PET-OMat-S (machine-learned potential) gives La2VAlO6 in P4/mmm a lowest optical phonon at the zone centre (negative if imaginary) of 35.45 cm⁻¹.

GGA-PBEsol predicts that AlB2-type NbB2 in P6/mmm (+2% biaxial strain in the (11-20) plane, other dimensions held) has a lowest optical phonon at the zone centre (negative if imaginary) of 388.2 cm⁻¹, an electron-phonon coupling constant λ of 0.771 and an electrons' mean free path at 300 K of 6.211 nm. In experiments on unstrained NbB2 (P6/mmm), the electron–phonon coupling constant is 0.36 (polycrystal, by McMillan's formula, McMillan formula from calorimetric Tc and Debye temperature).